r²SCAN+rVV10 predicts that HfTe2Se [P21/m] has a width of the photon-energy interval showing hyperbolic behaviour of 0.04 eV, a chroma in the L*a*b* color space of 6, a L* of 72, a color coordinate a* of -3, a CIE b* of 5 and a smallest principal plasma frequency ħω_p of 0.63 eV. DFT (PBEsol) predicts that FeNi3B2 [Fmm2] (+1% uniaxial strain along [010]) (remark: not the ground state) has a d_max from B to its first coordination shell of 2.143 Å and an avg. transverse strain εT of -0.277 %. DFT (r2SCAN) predicts that rhombohedral thallium copper tantalum selenide (TlCuTa2Se4) [R3m] has a ρ of 9.28 g/cc, an atomization energy per atom of 4.69 eV atom⁻¹ and a density of states at the Fermi level of 0.26 per eV per atom. In the lab, Ti (P63/mmc) shows a volume of 17.66 Å³/atom (diffraction). optB88-vdW gives Ti [P6/mmm] a volume of 16.8 Å3/atom. DFT (PBE) predicts that tetragonal Ta-Mo compound TaMo [P4/nmm] has an electronic density of states near the Fermi level (within about 0.2 eV) of 0.608 states/eV per atom and a mean magnitude of the group velocity on the Fermi surface of 7.057 10⁵ m/s. Experimentally, CaS (Fm-3m) has a bulk modulus of 64 GPa (high-pressure equation of state). DFT (PBEsol) predicts that NaCl-type calcium sulfide (-1.2% uniaxial deformation along [001]) has a B0 of 64 GPa. DFT (r2SCAN) predicts that hexagonal ordered Cs0.5Rb0.25K0.25O [P-6m2] has a magnetic moment of 0.00 Bohr magnetons per atom. r²SCAN+rVV10 gives monoclinic H1 Mn3 O5 Sc1 [C2/m] an E_form of -2.27 eV atom⁻¹. DFT (r2SCAN) gives orthorhombic cobalt vanadium oxide (CoVO4) [Pnc2] a computed band gap Eg of 0.65 eV. Boltzmann equation in r²SCAN gives monoclinic scandium osmium chloride (Sc4OsCl4) [C2/c] a Tr(κL)/3 at room temperature from DFT (r2SCAN) and the Boltzmann transport equation of 2.75 W/mK. WC predicts that zinc-blende beryllium sulfide [F-43m] (at 6 GPa) has a hole effective mass (harmonic mean over directions) of 0.442 m_0. Measurements on Li2SeO4·H2O (P21) find a density of 2.56 g/cm³ (monoclinic). DFT (r2SCAN) gives monoclinic Li2SeO4·H2O [P2_1] a ρ of 2.60 g/cc, an energy relative to competing phases of 2 meV/atom and an atomization energy per atom of 3.87 eV atom⁻¹. r²SCAN+rVV10 gives orthorhombic lithium strontium arsenide (LiSrAs) [Pnma] a CBM effective mass of 0.48 m_0. PET-OMAD-S (machine-learned potential) gives RbLiO [P4/nmm] (remark: doubtful: it relaxed to a cell whose proportions differ from the given one's by over 8%) a lowest zone-centre optic mode frequency (negative when imaginary) of 55.79 cm⁻¹. In experiments on TlAgTe2 (I-4m2), the formation enthalpy is -71.51 kJ/mol (298 K, EMF). DFT (r2SCAN) predicts that tetragonal thallium silver telluride (TlAgTe2) [I-4m2] has an E_form of -0.14 eV atom⁻¹. DFT (r2SCAN) gives Cu2ScAlO4 [C2/m] (on the lattice of Cu2InAlO4) (remark: doubtful) a hole effective mass (harmonic mean over directions) of 5.273 m_0.